{"formula": "ZnCu2GeSe4", "sg": "Pmn21", "case": "+1.6% (100) biaxial strain, out-of-plane dimension fixed", "lab value": "unstrained ZnCu2GeSe4 (I-4): band gap 1.38 eV (powder, diffuse reflectance)", "xc": "r²SCANh", "computed min. direct gap [eV]": 0.719}
{"formula": "HfBaN2", "sg": "P4/nmm", "case": "interstitial hydrogen, at the allowed chemical potentials that minimize its formation energy", "xc": "r²SCAN with HSE06 band edges", "E_form at the VBM (q = +1) [eV]": -0.83, "E_form at the VBM (q = -1) [eV]": 3.05}
{"formula": "CsCl-type PdLi", "sg": "Pm-3m", "lab value": "volume 13.19 Å³/atom (diffraction)", "xc": "r²SCAN+rVV10", "volume [Å³ per atom]": 12.8}
{"formula": "BeSr2N2", "sg": "I4/mmm", "xc": "GGA-PBEsol", "lowest optical phonon frequency at Γ (imaginary shown as negative) [cm-1]": 108.8, "Tr(κL)/3 at room temperature [W/(m·K)]": 7.705, "in-plane (⊥ c) lattice thermal conductivity at room temperature [W/(m·K)]": 7.854, "κph ∥ c at room temperature [W/(m·K)]": 7.408, "lattice thermal conductivity (κxx + κyy + κzz)/3 at room temperature with one isotope per element [W/(m·K)]": 7.728}
{"formula": "Mo3Cr2N6", "sg": "Cm", "xc": "HSE", "computed energy gap [eV]": 0.28}
{"formula": "La3AgN3", "sg": "P4/mmm", "xc": "r²SCAN", "CIELAB lightness": 54, "a*": 0.00, "CIELAB yellow-blue coordinate b*": -6, "C* (CIELAB color)": 6}
{"formula": "Cd5TeSe4", "sg": "P3m1", "case": "cadmium self-interstitial", "xc": "r²SCAN+rVV10", "remark": "may include the filling of a band", "Cd–host binding energy for a single guest atom [eV]": -1.68}
{"formula": "ZnIr2B2", "sg": "I4/mmm", "xc": "r²SCAN", "plasma energy ħω_p along a [eV]": 3.4, "plasma frequency ωp along c [eV]": 1.1}
{"formula": "BiCdSb", "sg": "P3m1", "xc": "r²SCAN+rVV10", "CIELAB lightness": 91, "a*": -1, "CIELAB yellow-blue coordinate b*": -2, "C* (CIELAB color)": 2}
{"formula": "Al9Ni3Si", "sg": "P63/mmc", "xc": "r²SCAN", "first-neighbor distance r(Ni–Al) [Å]": 2.40, "first-neighbor distance r(Ni–Si) [Å]": 2.42}
{"formula": "In3Sc7N2(010) surface", "sg": "Cmmm", "xc": "r²SCAN", "surface energy σ [J/m²]": 0.82}
{"formula": "C4H6N4O3S2", "sg": "P-1", "xc": "r²SCAN+rVV10", "energy above the convex hull [meV atom⁻¹]": 236, "crystal binding energy relative to isolated atoms [eV atom⁻¹]": 4.46, "density [g/cm^3]": 1.88}
{"formula": "Ga2FeZr6", "sg": "P-62m", "xc": "r²SCAN", "modulus of rigidity (G) [GPa]": 50.4, "Young's modulus (Y) [GPa]": 130, "Poisson's ratio ν": 0.29, "density [g/cm^3]": 6.88, "modulus of hydrostatic compression [GPa]": 104, "elastic anisotropy index Aᵁ": 0.02}
{"formula": "Li3CuF7", "sg": "Cm", "xc": "r²SCAN", "energy above the convex hull [meV atom⁻¹]": 73, "crystal binding energy relative to isolated atoms [eV atom⁻¹]": 3.64, "density [g/cm^3]": 3.02}
{"formula": "ZnRh3Mg2(010) surface", "sg": "Cmmm", "case": "terminated by MgRh over RhZn", "xc": "r²SCAN", "isotropic part of the surface stress tensor (positive for tension) [N/m]": 1.5}
{"formula": "MgCaBaSb2", "sg": "Cmc21", "case": "T = 300 K", "xc": "r²SCAN+rVV10", "lattice thermal conductivity [W/(m·K)]": 2.2, "isotopically pure lattice thermal conductivity [W/(m·K)]": 2.2, "κL at 100 nm grain size [W/(m·K)]": 1.5, "phononic thermal diffusivity [mm²/s]": 1.8, "constant-volume heat capacity [MJ/(m³ K)]": 1.20, "Cv-weighted anharmonic phonon linewidth as % of frequency": 1.4}
{"formula": "CrNiRh6", "sg": "P4/mmm", "xc": "r²SCAN", "real dielectric function ε1(633 nm)": -27, "ε2 at 633 nm": 34}
{"formula": "Pt4Ca3Ge4", "sg": "Immm", "xc": "r²SCAN", "Drude plasma energy ħΩ_p [eV]": 4.04, "vF,rms [×10⁵ m/s]": 5.63, "ρλ [×10⁻¹⁶ Ω m²]": 17.7, "smallest principal plasma frequency [eV]": 2.63, "plasma frequency along the direction where it is highest [eV]": 4.73, "resistivity × MFP along the best axis [×10⁻¹⁶ Ω m²]": 13.2}
{"formula": "AgNa3K4Cl8", "sg": "R-3m", "xc": "HSE", "computed E_gap with SO coupling [eV]": 4.96}
{"formula": "Ti2KBr6", "sg": "C2/m", "xc": "r²SCAN+U+rVV10", "first-neighbor distance r(Ti–Br) [Å]": 2.61, "first-neighbor distance r(K–Br) [Å]": 3.20}
{"formula": "Zr5Zn3", "sg": "Cmmm", "xc": "r²SCAN", "Drude plasma energy ħΩ_p [eV]": 2.94, "vF,rms [×10⁵ m/s]": 3.04, "ρλ [×10⁻¹⁶ Ω m²]": 18.2, "smallest principal plasma frequency [eV]": 2.50, "plasma frequency along the direction where it is highest [eV]": 3.33, "resistivity × MFP along the best axis [×10⁻¹⁶ Ω m²]": 14.2}
{"formula": "BaTe2O6", "sg": "Cmcm", "case": "at 300 K", "xc": "r²SCAN", "frequency ω at which the normalized cumulative κL reaches 50% [cm-1]": 101, "frequency ω at which the normalized cumulative κL reaches 90% [cm-1]": 443}
{"formula": "Fe4TiHf", "sg": "P-3m1", "xc": "PBEsol+DMFT", "maximum dynamically screened moment of a d shell in the paramagnetic state [μB]": 0.884, "maximum instantaneous local moment of a d shell [μB]": 2.012, "effective mass enhancement": 2.031}
{"formula": "Sc3P2Te(10-10) surface", "sg": "P63/mmc", "xc": "r²SCAN", "work function φ [eV]": 3.78}